Simulation summary

Cr2MnRu (P4mm)
functional: DFT-r2SCAN
number of electrons in occupied 3d states per Cr atom: 5.0
chromium 3d band centre (filled states only, Fermi level at zero): -2.58 eV
number of electrons in occupied 3d states per Mn atom: 5.5
manganese 3d band centre (filled states only, Fermi level at zero): -3.02 eV
number of electrons in occupied 4d states per Ru atom: 7.4
ruthenium 4d band centre (filled states only, Fermi level at zero): -2.80 eV

Y2Pt3AuGa4 (P-4m2)
functional: DFT-r2SCAN
Fermi-level DOS projected onto Y 4d orbitals (per eV per Y atom): 0.78
Fermi-level DOS projected onto Pt 5d orbitals (per eV per Pt atom): 0.29
Fermi-level DOS projected onto Au 5d orbitals (per eV per Au atom): 0.14
Fermi-level DOS projected onto Ga 4s orbitals (per eV per Ga atom): 0.039
Fermi-level DOS projected onto Ga 4p orbitals (per eV per Ga atom): 0.42

ordered CuGa0.5Al0.5O2 (P-3m1), Mg-on-Cu substitution
functional: DFT-HSE06
(+1/0) defect level above the top of the valence band: 2.43 eV
(+1/0) defect level below the bottom of the conduction band: 0.46 eV

c-Si, N–Bi defect pair (N_i–Bi_Si)
functional: DFT-r2SCAN
(+2/+1) defect level above the top of the valence band: -0.09 eV
(+1/0) defect level above the top of the valence band: 0.14 eV

NaBa2AcTe4 (P2/m)
functional: r2SCAN+rVV10
⟨V_Bader⟩(Na): 11.0 Å³
⟨V_Bader⟩(Ba): 29.3 Å³
⟨V_Bader⟩(Ac): 27.9 Å³
⟨V_Bader⟩(Te): 55.2 Å³

Sc2Co (I4/mmm)
functional: DFT-r2SCAN
formation energy from the elements: -0.2 eV atom⁻¹
lab value: Sc2Co (I4/mcm): formation enthalpy = -80.2 kJ/mol (by direct synthesis calorimetry)

tetragonal MnO2(100)/monoclinic Pb2O3(10-1) interface
functional: r2SCAN+rVV10
work per unit area to separate the interface into two free surfaces: 1.23 J m⁻²
shortest interatomic distance across the interface: 1.87 Å
interface dipole: 1.61 eV

zinc-blende GaAs (F-43m), interstitial Pd, in the growth that favours it most
functional: r2SCAN with HSE06 band edges
remark: further charges may be stable
E_form (E_F at midgap): 2.06 eV

Fr2SnCl4 (I4/mmm)
functional: DFT-HSE06
calculated E_g: 2.1 eV

CdInGaTe2S2 (P1), on the lattice of ZnInGaTe2S2
functional: DFT-HSE06
calculated E_g: 1.9 eV

MnGaMoO6 (P42nm)
functional: r2SCAN+U
Pugh's ductility index (B/G): 1.94
compressional wave velocity: 8.28 km/s
S-wave velocity V_S: 4.58 km/s
v_m: 5.10 km/s
Debye temp.: 702 K
minimal lattice thermal conductivity (k_min): 2.1 W/m·K

KCaHF2 (P4/mmm)
functional: DFT-r2SCAN
F-site V_zz: 0.37 ×10²¹ V/m²
asymmetry parameter η of the F EFG tensor: 0.66